At the r2SCAN+rVV10 level, melt-quenched amorphous 94.2SiO2·5.8Al2O3 (remark: a learned potential made the glass) shows a minimum thermal conductivity κ_min at 300 K from the Cahill model of 1.1 W m-1 K-1, a κ_min (Cahill-Pohl, high-T limit) of 1.2 W m-1 K-1, a vL of 5.92 km s⁻¹ and a shear-wave velocity VS of 3.60 km s⁻¹. At the r2SCAN meta-GGA level, monoclinic AgUVO6 in P21/c shows a shear modulus μ of 21.2 GPa, an E-modulus of 54.7 GPa, a negative ratio of transverse to axial strain of 0.29, a density of 6.23 g/cc, a bulk modulus B of 18.9 GPa and an elastic anisotropy index Aᵁ of 7.8. According to r2SCAN meta-GGA, cubic beryllium monoxide (BeO) in F-43m has a clamped-ion dielectric permittivity ε(∞) of 2.96, a lattice contribution to the static dielectric constant of 3.90, a refractive index n of 1.72, an optical anisotropy Δn of 0.000, a below-bandgap Fresnel reflectance of 0.070 and an αe of 1.29 Å³ per formula unit. Experimentally, BeO (P63mc) has an electronic permittivity of 2.95 (square of refractive index). Experimentally, BeO (bromellite (wurtzite type), P63mc) has a refractive index of 1.719 (at 589 nm). Experimentally, BeO (bromellite, P63mc) has a size of the birefringence of 0.015 (at 589 nm). According to r2SCAN meta-GGA, hexagonal Ti4AsPN2 in P-6m2 has a mean Bader atomic volume of titanium of 8.9 Å³, a mean Bader atomic volume of arsenic of 20.8 Å³, a mean Bader atomic volume of phosphorus of 19.4 Å³ and a mean Bader atomic volume of nitrogen of 12.1 Å³. According to r2SCAN meta-GGA, monoclinic Ba2RuO2Se2 in C2/m has a first moment of the normalized barium partial phonon density of states of 99 1/cm, a first moment of the normalized ruthenium partial phonon density of states of 180 1/cm, a first moment of the normalized oxygen partial phonon density of states of 378 1/cm and a first moment of the normalized selenium partial phonon density of states of 132 1/cm. According to r2SCAN with HSE06 band edges, a V_Y center in double perovskite strontium yttrium tantalate has a (2-/3-) thermodynamic transition level below the conduction band edge of 3.97 eV. At the r2SCAN with HSE06 band edges level, B on Si's site in FeSi2 in Cmce (site 16g at 0.13 0.04 0.73) (remark: further charges may be stable) shows a zero-phonon line (ZPL) for electron capture at q = 0 of 1.30 eV, a relaxation energy for electron capture in charge state 0 of 0.21 eV, an avg. phonon energy (e⁻ capture at q = 0) of 47 meV and a peak emission energy Eem for electron capture at charge 0 (if radiative) of 1.09 eV. At the r2SCAN meta-GGA level, rhombohedral BaPdPtZn in R3m shows a Pd quadrupolar coupling constant CQ (absolute value) of 162 MHz, a highest Pd NQR frequency of 48.7 MHz, a Vzz at the Zn nucleus of 9.05 ×10²¹ V/m², an electric field gradient asymmetry η at the zinc nucleus of 0.00, a Zn quadrupolar coupling constant CQ (absolute value) of 26.7 MHz and a highest Zn NQR frequency of 8.01 MHz. At the SevenNet-l3i5+D3(BJ) (machine-learned potential) level, a Mo_V center in tetragonal Cu3VS4 in I-42m (1 of 4 replaced) shows a substitution energy E_sub of 0.78 eV. According to r2SCAN meta-GGA, orthorhombic Au4In3Sb in Pmm2 has an atomic volume of 21.6 Å³/atom. According to r2SCAN meta-GGA, rhombohedral TiNb4Mo3 in R-3m has an average surface energy of the equilibrium crystal shape of 2.62 J/m^2, a flatness of the equilibrium crystal habit of 1, an elongation of the Wulff polyhedron of 1, a Wulff shape sphericity Ψ of 0.96 and a formation energy E_f of 5 nm NPs of 0.245 eV atom⁻¹. At the r2SCAN+rVV10 level, melt-quenched amorphous 90.1TiO2·9.9Al2O3 (remark: a learned potential made the glass; this method failed its lab check; its conductivities tend to be low) shows a harmonic Allen-Feldman heat conductivity at 300 K of 1.23 W m-1 K-1 and a Dth at 300 K of 0.468 mm²/s. According to HSE06 hybrid DFT, monoclinic Y2CoCrO6 in P21/c has a calculated Eg of 3.26 eV. According to AM05, trigonal Ba3S2Se in P-3m1 (remark: doubtful: it includes the strain energy of another functional's geometry) has a formation energy per atom of -2.23 eV atom⁻¹. According to r2SCAN+DMFT at 600 K with a fixed double counting, Fe2AlB2 in Cmmm has a visible light transmittance of a 10 nm metal film (DMFT) of 35 %, an Eg from paramagnetic DMFT optics of 0.0 eV, a conductivity spectral weight from 0 to 0.5 eV in DMFT, normalised to its band-theory value of 79 %, an α(5000 nm) from DMFT of 26.7 per μm, a DMFT reflectance at 5000 nm of 84 % and a flat-surface solar absorptivity calculated by DMFT of 52.3 %. When it is measured, the band gap is 0 eV (metallic, no gap). At the r2SCAN meta-GGA level, orthorhombic Fe2Pd3Cu3 in Immm shows a shear modulus μ of 51.1 GPa, an E-modulus of 139 GPa, a negative ratio of transverse to axial strain of 0.36, a density of 9.90 g/cc, a bulk modulus B of 170 GPa and an elastic anisotropy index Aᵁ of 3.1. According to r2SCAN+rVV10, tetragonal Ba2Sr4Bi3O2 in I4/mmm has an elastic tensor component C11 of 56.4 GPa, an elastic tensor component C12 of 38.7 GPa, an elastic tensor component C13 of 23.8 GPa, an elastic tensor component C33 of 60.9 GPa, an elastic tensor component C44 of 15.1 GPa and an elastic tensor component C66 of 38.6 GPa. According to r2SCAN+rVV10, orthorhombic Nb8Fe in Fmmm (at 4 GPa) has a calculated Eg of 0.00 eV. According to r2SCAN meta-GGA, tetragonal silver gallium germanium sulfide (AgGaGeS4) in I-4 has an elastic tensor component C16 of -1.1 GPa. At the TM level, AgSO4 in P-1 (-1.5% biaxial strain in the (010) plane) shows a DOS near EF (about ±0.4 eV) of 0.322 states/eV per atom. At the r2SCAN+rVV10 shifted to the HSE06 gap level, triclinic C14H14CuN2O6 in P-1 shows a photon energy hν at the 1 per micron onset of direct absorption of 3.86 eV, a calculated absorption onset relative to the band gap of 0.00 eV, a photon energy hν at the 10 per micron onset of direct absorption of 6.25 eV, a direct optical absorption coefficient α at λ = 589 nm of 0.00 per μm and an ideal solar cell efficiency for a 0.5 μm thick absorber with direct absorption only of 0.1 %. According to r2SCAN meta-GGA, Mg2Ir5GaB2 in P4/mbm has a density of states at the Fermi energy of 0.22 per eV per atom. At the r2SCAN meta-GGA level, orthorhombic BaAgAuZn2 in Imm2 shows a C_abs/V of a small sphere in water (400–700 nm) of 26 μm²/μm³ and a C_abs/V of a small sphere in water (700–1350 nm) of 4.3 μm²/μm³. According to r2SCAN meta-GGA, monoclinic La6Ir3Se in P21/m has an atomic volume of 30.0 Å³/atom. According to r2SCAN meta-GGA, orthorhombic YMnS3 in Pnma (300 K) has a κph of 1.7 W m-1 K-1, a lattice contribution to thermal conductivity in the isotopically pure limit of 1.7 W m-1 K-1, a lattice thermal conductivity at a grain size of 100 nm of 1.4 W m-1 K-1, a thermal diffusivity due to phonons of 0.88 mm²/s, a CV/V of 1.94 MJ/(m³ K) and a heat-capacity-weighted anharmonic linewidth (% of frequency) of 3.2. According to vdW-DF2, cubic Pb2AlNbO6 in Fm-3m has a formation energy per atom of -2.49 eV atom⁻¹. At the DFT (PBEsol) level, TiNbGe in Pmm2 shows a min. optical phonon freq. at Γ (imag. as negative) of 95.64 1/cm, an electron-phonon coupling constant λ of 0.274 and an average distance an electron travels between collisions at 300 K of 6.656 nm. According to r2SCAN+rVV10, F-43m CuBr(110) on Fd-3m Si(110), fit 3 has a work of interfacial separation of 1.24 J/m^2, a shortest film–substrate distance of 2.22 Å and an interfacial dipole energy of -0.406 eV. At the NEVPT2 level, tetragonal CuMg30AlO32 in P4/mmm shows an E(³T_2) of Ni²⁺ of 1.156 eV, a ³T1(F) crystal-field transition energy of divalent nickel of 2.00 eV and a Ni²⁺ ³A_2 → ³T_1(P) transition energy of 3.54 eV. At the r2SCAN+rVV10 level, triclinic C6H3ClF5N in P-1 shows an atomic volume of 12.0 Å³/atom. When it is measured, the volume is 12.79 Å³/atom (173 K, diffraction). According to r2SCAN meta-GGA, Ir5Sn7 in I4mm has a square root of the per-axis mean-square displacement (MSD) of Ir at 0 K of 0.030 Å and a square root of the per-axis mean-square displacement (MSD) of Sn at 0 K of 0.034 Å. At the r2SCAN meta-GGA level, monoclinic Ba2Zn2Ga in C2/m shows a ρλ product along the least favorable axis of 31.3 ×10⁻¹⁶ Ω m² and a transport spin polarization of 8 %.